α-PbO2 (Pbcn): calculated and measured properties

Density: expt.: 9.8 g/cm³ (α, columbite, X-ray density); 9.67 g/cm³ (α) | calculated: HSE06+D3 10.05 g/cm³; r2SCAN+rVV10 9.79 g/cm³; optB86b-vdW 9.44 g/cm³; GGA-PBE 9.21 g/cm³; HSE06 9.81 g/cm³; r²SCAN 9.66 g/cm³; r2SCANh 9.82 g/cm³; GGA-PBEsol 9.64 g/cm³
Formation energy: expt.: -265.95 kJ/mol, or -0.9188 eV/atom (formation enthalpy, α (columbite type)); -265.77 kJ/mol, or -0.91817 eV/atom (formation enthalpy, α, orthorhombic, 298 K); -63.2 kcal/mol, or -0.914 eV/atom (formation enthalpy, α, 298 K); -265.8 kJ/mol, or -0.9183 eV/atom (formation enthalpy, α, 298 K) | calculated: GGA-PBE -0.786 eV/atom; r2SCANh -0.925 eV/atom; r²SCAN -0.962 eV/atom; HSE06 -0.739 eV/atom; GGA-PBEsol -0.914 eV/atom; BEEF-vdW -0.869 eV/atom; HSE06+D3 -0.814 eV/atom; r2SCAN+rVV10 -1.029 eV/atom; SevenNet-0 (machine-learned potential) -0.864 eV/atom; optB86b-vdW -0.933 eV/atom; SCAN+rVV10 -0.971 eV/atom; MACE-MPA-0 (machine-learned potential) -0.994 eV/atom; TM -0.968 eV/atom
Heat capacity at 300 K: expt.: 14.87 cal/(mol K) (heat capacity, α (columbite)) | calculated: r²SCAN 61.8 J/(K mol PbO2)
Bulk modulus: expt.: 141 GPa (II) | calculated: PET-OMat-S (machine-learned potential) 102.5 GPa; r2SCAN+rVV10 125 GPa; r²SCAN 125 GPa; GGA-PBE 104 GPa; GGA-PBEsol 109.8 GPa; MACE-MPA-0 (machine-learned potential) 100.1 GPa
Volume: expt.: 13.49 Å³/atom (diffraction) | calculated: LDA 13.31 Å³/atom; GGA-PBEsol 13.72 Å³/atom; SCAN 13.78 Å³/atom; vdW-DF3-opt2 13.95 Å³/atom; GAM 14.65 Å³/atom; GGA-PBE 14.37 Å³/atom; HSE06 13.5 Å³/atom; r²SCAN 13.7 Å³/atom; PET-MAD-S 1.6 (machine-learned potential) 13.77 Å³/atom; optB88-vdW 14.18 Å³/atom; HSE06+D3 13.18 Å³/atom; MACE-MPA-0 (machine-learned potential) 14.4 Å³/atom; r2SCANh 13.48 Å³/atom; PET-OMAD-S (machine-learned potential) 13.8 Å³/atom